First-principles data

Co₈MnS₈ (space group Fm3̄m, no. 225) by DFT (r2SCAN) -> magnetisation 0.093 T, spin polarisation at Fermi level -17 %
Co₃CrN₄ (space group I4̄2m, no. 121) by DFT (r2SCAN) -> magnetisation 0.15 T, spin polarisation at Fermi level 2 %
Co₂NiP (space group I4̄, no. 82) by DFT (r2SCAN) -> magnetisation 0.31 T, spin polarisation at Fermi level -18 %
Ti4Co5In (space group P4/mmm) by DFT (r2SCAN) -> magnetisation 0.36 T, spin polarisation at Fermi level 58 %
EuI₆U (space group C2/c, no. 15) by r²SCAN+rVV10 -> magnetisation 0.29 T
RhTi₆Zn (space group Pm3̄, no. 200) by DFT (r2SCAN) -> magnetisation 0.35 T, spin polarisation at Fermi level -16 %
Nb6PtSb (space group Pm-3) by DFT (r2SCAN) -> magnetisation 0.13 T, spin polarisation at Fermi level -3 %
Y2MnCo3 (space group P63/mmc) by DFT (r2SCAN) -> magnetisation 0.81 T, spin polarisation at Fermi level -37 %
C₁₈H₁₆CoN₁₄O₂ (space group P1̄, no. 2) by r²SCAN+rVV10 -> magnetisation 0.071 T
Fe₄Hf₃P₄ (space group Immm, no. 71) by DFT (r2SCAN) -> magnetisation 0.60 T, spin polarisation at Fermi level -64 %
CeFe4Al8 (space group I4/mmm) by DFT (r2SCAN) -> magnetisation 0.018 T, spin polarisation at Fermi level 1 %
Cr₂Si₂Yb (space group I4/mmm, no. 139) by DFT (r2SCAN) -> magnetisation 0.044 T, spin polarisation at Fermi level -61 %
Cl₆Fe₂Hg (space group P2₁/c, no. 14) by r²SCAN+U+rVV10 -> magnetisation 0.048 T
La5PtZn4 (space group P4/mmm) by DFT (r2SCAN) -> magnetisation 0.009 T, spin polarisation at Fermi level 1 %
Ga₂Nb₂V (space group P4/mbm, no. 127) by DFT (r2SCAN) -> magnetisation 0.044 T, spin polarisation at Fermi level -13 %
AlCrMnNb (space group F4̄3m, no. 216) by DFT (r2SCAN) -> magnetisation 0.63 T, spin polarisation at Fermi level -100 %
Cu₂F₈GaSr (space group P1̄, no. 2) by r²SCAN+U -> magnetisation 0.073 T, spin polarisation at Fermi level -100 %
Ni₅Pt (space group C2/m, no. 12) by DFT (r2SCAN) -> magnetisation 0.69 T, spin polarisation at Fermi level -67 %
Al₃CoNi₁₂ (space group P4/mmm, no. 123) by DFT (r2SCAN) -> magnetisation 0.47 T, spin polarisation at Fermi level -62 %
Sc2MnGa3 (space group P63/mmc) by DFT (r2SCAN) -> magnetisation 0.24 T, spin polarisation at Fermi level -28 %
EuNpP2 (space group R-3m) by DFT (r2SCAN) -> magnetisation 1.18 T, spin polarisation at Fermi level 100 %
CsO₆PuU (space group Imma, no. 74) by DFT (r2SCAN) -> magnetisation 0.20 T
GaIrMnZn (space group F4̄3m, no. 216) by DFT (r2SCAN) -> magnetisation 0.79 T, spin polarisation at Fermi level 18 %
Ba₂CrS₄ (space group Pnma, no. 62) by r²SCAN+rVV10 -> magnetisation 0.13 T
O₆PtRh₂Zn (space group Cmmm, no. 65) by DFT (r2SCAN) -> magnetisation 0.17 T, spin polarisation at Fermi level -75 %
CuNi₇Zn₄ (space group P1̄, no. 2) by DFT (r2SCAN) -> magnetisation 0.12 T, spin polarisation at Fermi level -31 %
F₆GeK₂V (space group P1̄, no. 2) by r²SCAN+U -> magnetisation 0.23 T
CoH₂O₆Pu (space group P1̄, no. 2) by r²SCAN+U -> magnetisation 0.56 T
CoGaMnV (space group P4̄3m, no. 215) by DFT (r2SCAN) -> magnetisation 0.012 T, spin polarisation at Fermi level -70 %; vs observed: CoGaMnV (alloy, Fm-3m): saturation moment per atom = 0.0925 μB (5 K, magnetization)
GdKO₈Se₂ (space group P3̄m1, no. 164) by DFT (r2SCAN) -> magnetisation 0.38 T
Fe2CoAl (space group Immm) by DFT (r2SCAN) -> magnetisation 1.58 T, spin polarisation at Fermi level -40 %
AuLa₅Pd₂ (space group I4/mcm, no. 140) by DFT (r2SCAN) -> magnetisation 0.073 T, spin polarisation at Fermi level -12 %